Simulation summary

Crystal  Space group  Case  Theory  Result  lab value
Al2SeS  -  freestanding sheet  HSE06@PBE  calculated lowest direct bandgap 3.464 eV  -
SrI2  R-3m  sheet, 1 layer  HSE06+D3  calculated lowest direct bandgap 5.588 eV; harmonic mean of the directional hole effective masses 0.740 m_0  -
C3Si  Pmma  -  LDA  calculated lowest direct bandgap 0.648 eV  -
Cd2SSe  I-42d  -  B3LYP+SOC  calculated lowest direct bandgap 1.768 eV  -
Be2Sn2PAs3  C2  -  HSE06  calculated lowest direct bandgap 1.534 eV  -
CdZn3S3Se  R3m  +1.5% [0001]/[11-20] shear strain  B3PW91  calculated lowest direct bandgap 2.644 eV  -
ZnAl2Se4  I-42m  +2% biaxial strain in the (110) plane  HISS  calculated lowest direct bandgap 3.300 eV; strain energy 6.404 meV/atom; half-trace of the in-plane stress tensor (compression negative) 2.083 GPa  ZnAl2Se4 (I-4): band gap = 3.52 eV (at 13 K, by optical spectroscopy, on a single crystal)
Pd3PtAg2S6  P-3m1  under 4 GPa pressure  B1WC  calculated lowest direct bandgap 1.193 eV  -
BeAg2GeTe3Se  P1  -  SCAN+rVV10  calculated lowest direct bandgap 0.619 eV  -
AgAlS2  P3m1  -1% biaxial strain in the (10-10) plane  r2SCAN  calculated lowest direct bandgap 2.503 eV  unstrained AgAlS2 (I-42d): band gap = 3.13 eV (single crystal, room-temperature gap)
ZnGa4P4S  R3m  +1.5% (11-20) biaxial strain, out-of-plane dimension fixed  HSE12  calculated lowest direct bandgap 2.598 eV  -
SbSe2  C2/m  +1% biaxial strain in the (001) plane  DD-RSH-CAM  calculated lowest direct bandgap 1.143 eV  -
C13H16Ru  P2_12_12_1  under 2 GPa pressure  HISS  calculated lowest direct bandgap 4.549 eV  -
CO2-III  Cmce  -  HSE06+D3  calculated lowest direct bandgap 8.758 eV; harmonic mean of the directional hole effective masses 3.024 m_0  -
K2CuAuCl6  I4/mmm  (001)-plane biaxial strain: +1.5%  HSE06  calculated lowest direct bandgap 1.337 eV; strain energy 0.489 meV/atom; half-trace of the in-plane stress tensor (compression negative) 0.470 GPa  -
GaAl2Sb3  P63mc  -  HSE06  calculated lowest direct bandgap 1.101 eV  -